{"compound": "monoclinic SrMgIn2O5", "space_group": "P2_1/m, #11", "method": "r²SCAN", "formation enthalpy [eV atom⁻¹]": -2.3}
{"compound": "monoclinic LaNbO4", "space_group": "P2/c, #13", "method": "r²SCAN", "formation enthalpy [eV atom⁻¹]": -3.4}
{"compound": "rhombohedral Ca2LaBiO6", "space_group": "R-3, #148", "method": "HSE", "formation enthalpy [eV atom⁻¹]": -2.4}
{"compound": "trigonal Hg3Mo8Se16", "space_group": "P-3m1, #164", "method": "r2SCAN+rVV10", "formation enthalpy [eV atom⁻¹]": -0.6}
{"compound": "trigonal Al6As5N", "space_group": "P31m, #157", "method": "GGA-PBEsol", "formation enthalpy [eV atom⁻¹]": -0.5}
{"compound": "SiSe2", "space_group": "P42/nmc", "method": "r2SCAN+rVV10", "formation enthalpy [eV atom⁻¹]": -0.4, "experiment": "SiSe2 (Ibam): formation enthalpy -180 kJ/mol (298 K, thermochemical tables)"}
{"compound": "trigonal ZrTiSe2Te2", "space_group": "P3m1, #156", "method": "r2SCAN+SOC", "remark": "doubtful: it includes the strain energy of another functional's geometry", "formation enthalpy [eV atom⁻¹]": -1.2}
{"compound": "IrAuZn2", "space_group": "P4/mmm", "method": "r²SCAN", "formation enthalpy [eV atom⁻¹]": -0.2}
{"compound": "Ba2CuGa3Ge4", "space_group": "P-4m2", "method": "GGA-PBEsol", "formation enthalpy [eV atom⁻¹]": -0.4}
{"compound": "hexagonal NbRh3", "space_group": "P6_3/mmc, #194", "method": "r²SCAN", "formation enthalpy [eV atom⁻¹]": -0.6}
{"compound": "tetragonal Sr2Mg3InSn4", "space_group": "P-4m2, #115", "method": "r²SCAN", "formation enthalpy [eV atom⁻¹]": -0.4}
{"compound": "trigonal V2Ta4C3N3", "space_group": "P3m1, #156", "method": "GGA-PBEsol", "formation enthalpy [eV atom⁻¹]": -0.8}